Formula  Space group  Functional  B0 [GPa]  experiment
Li3As  P63/mmc  r²SCAN  37  -
BaAu2Bi2  P21/m  r²SCAN+rVV10  64  -
SnNbHf  I4/mmm  PET-MAD-S 1.6 (machine-learned potential)  128  -
ZrVO4  P2/c  r²SCAN+U  235  -
CrMn3Se6  R3  r²SCAN  73  -
GaFeTa6  Pm-3  r²SCAN  192  -
Nb2CSeS  P3m1  r²SCAN+rVV10  73  -
TlBiSe2  R-3m  r²SCAN  40  bulk modulus = 35.1 GPa (powder, equation of state under pressure)